Simulation summary

| formula | symmetry | method | result | lab value |
|---|---|---|---|---|
| GdB6 | Pm-3m | revPBE | Gd spin magnetic moment ms 6.78 μB | ordered moment = 6.9 μB (for Gd, by neutron diffraction) |
| RhGd | Pm-3m | r2SCAN meta-GGA | Gd spin magnetic moment ms 7.08 μB; Rh spin magnetic moment ms 0.35 μB | - |